DFT results

B1 Fe2 Si2 Y1 (space group P4/mmm)
functional: r2SCAN with spin–orbit coupling
μ_orb of B (spins ∥ c): -0.002 μB
B orbital moment for magnetization along the a axis: 0.001 μB

Ge1 V7 (space group Pm-3), (111) slab
functional: r2SCAN
E_surf: 2.72 J/m2

KMg4As3 (space group P4/mmm)
functional: PBEsol
remark: doubtful
Hill-averaged Poisson ratio: 0.350

La2 Pu1 S3 (space group P-3m1)
functional: r2SCAN
net spin moment: 0.92 μB per atom

Ca1 Pb1 Se2 (space group R-3m)
functional: HSE06
calculated E_g (direct): 1.99 eV
calculated band gap with SOC: 1.51 eV

Pb5Si3 (space group Amm2)
functional: WC
DOS near E_F (about ±0.2 eV): 0.448 states/eV per atom

YLuO3/PbZrxTi1−xO3 (x = 0.75) on CaZrO3(001)
functional: a dielectric-dependent hybrid with spin–orbit coupling
VBO (first layer relative to the second layer): -0.520 eV
calculated band gap E_g of the first layer: 6.36 eV
calculated band gap E_g of the second layer: 2.98 eV

Bi1 Br6 Mg1 Rb1 (space group P312), same cell size and shape as CsMgBiBr6
functional: HSE06
lowest q = 0 optical phonon frequency ν_opt (minus sign if imaginary): 31.69 cm-1

BaMgPF (space group P4/nmm), at 300 K
functional: r2SCAN
median speed of heat-carrying phonons along the highest-κ direction: 1.7 km/s
median relaxation time τ of the heat carriers in the direction of maximum thermal conductivity: 7.8 ps

ordered Mg0.25Zn0.75Se (space group P-43m)
functional: r2SCAN
piezoelectric stress coefficient e_33 maximized over crystal orientation: 0.07 C/m²
maximum longitudinal piezoelectric coefficient d_33*: 1.0 pC/N
highest piezoelectric d constant for shear deformation: 1.8 pC/N
hydrostatic charge coefficient d_h (absolute value): 0.0 pC/N
maximum longitudinal piezoelectric voltage coefficient g_33*: 13.5 mV m/N
largest electromechanical coupling k_t²: 0.1 %

BiPtSe (space group P213)
functional: r2SCAN with spin-orbit coupling
r2SCAN mean spin splitting at E_F: 60 meV

Co5 Ga2 Mn1 (space group I4/mmm)
functional: r2SCAN+rVV10
cell volume per atom: 11.5 Å3/atom

Fm-3m Cu(111) on Im-3m Cr(100), fit 2
functional: r2SCAN+rVV10
work of separation: 2.94 J/m2
shortest interatomic distance across the interface: 2.41 angstrom
work function difference (film minus the substrate): 1.20 eV

Ho0.7Si0.3O1.65 deposited on 4H-SiC
functional: r2SCAN
remark: a learned potential made the glass
density of the dielectric: 6.82 g/cc
electronic contribution to the insulator's dielectric constant: 3.33

Au1 In3 Sr2 (space group Cm), V_Au^0, 24-site supercell, all Δμ = 0 relative to the elemental phases
functional: PET-OMat-S (machine-learned potential)
ΔE_f: 1.68 eV

BaBiCuSe3 (space group P21/m)
functional: r2SCAN+rVV10
density of states effective mass for electrons: 0.85 m_0
N_C (300 K): 2e+19 per cm³
spacing of the two lowest CBs: 0.33 eV
hole effective mass m_h*: 1.4 m_0
hole DOS effective mass: 4.2 m_0
N_v at 300 K: 2.2e+20 per cm³

Ag2 Al3 Hf1 Ni1 Ti2 (space group Amm2)
functional: PBEsol
lowest q = 0 optical phonon frequency ν_opt (minus sign if imaginary): 97.00 cm-1

Ga1 Li3 (space group Fm-3m), pressure: 3 GPa
functional: HSEsol
lowest q = 0 optical phonon frequency ν_opt (minus sign if imaginary): 239.9 cm-1

Ga1 Ni1 U1 (space group P-62m)
functional: r2SCAN
DOS at the Fermi level (SOC included): 0.76 per eV per atom

C1 Ni1 Ti1 (space group P-62m)
functional: LDA (VWN)
DOS near E_F (about ±0.2 eV): 0.400 states/eV per atom

amorphous Ga2O3, P on Ga's site, mean over sites
functional: HSE06
remark: this method missed its lab check; a learned potential made the glass
vertical level position in the gap measured from E_V, charge change 0 to +1: 0.53 eV
vertical (Franck–Condon) 0 → +1 transition level below the CBM: 3.23 eV
vertical level position in the gap measured from E_V, charge change -1 to 0: 2.32 eV
vertical (Franck–Condon) -1 → 0 transition level below the CBM: 1.43 eV

zinc metavanadate (ZnV2O6) (space group P-1)
functional: r2SCAN
energy above the convex hull: 10 meV/atom
cohesion energy: 5.42 eV/atom
theoretical density: 4.36 g/cc
lab value: ZnV2O6 (C2): density 4350 kg/m³

Ge2 Np1 Rh2 (space group I4/mmm), uniaxially strained by +3% along [001]
functional: PBEsol
net spin moment: 0.83 μB per atom

Cu1 F6 Fe1 (space group R-3)
functional: r2SCAN+U
axial strain ε_a (%) at a volume strain of 1%: 0.52
percentage change in lattice constant c for a volume change of 1%: -0.04

LuBiO3 (space group R3c), (11-20) surface, 8.8 Å film
functional: HISS
calculated VBM–CBM gap: 4.03 eV

As1 Mn1 Ru2 (space group Fm-3m)
functional: r2SCAN
ω_p: 4.17 eV
root-mean-square Fermi velocity: 4.50 ×10⁵ m/s
product of resistivity and mean free path: 13.4 ×10⁻¹⁶ Ω m²

Cu4 Rh1 Ta1 (space group F-43m)
functional: MACE-MPA-0 (machine-learned potential)
compression modulus: 200 GPa

monazite neodymium phosphate
functional: rVV10
aggregate shear modulus: 58.6 GPa
effective isotropic Young modulus Y: 151 GPa
isotropic Poisson's ratio: 0.292
elastic tensor component C11: 255 GPa
elastic tensor component C12: 68.5 GPa
elastic tensor component C13: 70.8 GPa
lab value: shear modulus 63 GPa (polycrystal), Young's modulus 157 GPa (polycrystal)

B1 Nb2 S1 (space group P63/mmc)
functional: r2SCAN
cell volume per atom: 14.2 Å3/atom

lithium hexafluoroantimonate (LiSbF6) (space group R-3), F_i, at the defect's most favorable μ limit
functional: r2SCAN with HSE06 band edges
ΔH_f (E_F = E_VBM + E_g/2): 2.29 eV

Ge2 Mn2 Np1 (space group I4/mmm)
functional: r2SCAN
spectral reflectance R(λ) at 450 nm: 45 %
spectral reflectance R(λ) at 550 nm: 48 %
spectral reflectance R(λ) at 633 nm: 49 %
spectral reflectance R(λ) at 650 nm: 49 %

Pb2(BO3)Br (space group P321)
functional: r2SCAN
remark: signs depend on the cell's orientation
electro-optic tensor element r11: 2.96 pm/V
electro-optic tensor element r41: 0.36 pm/V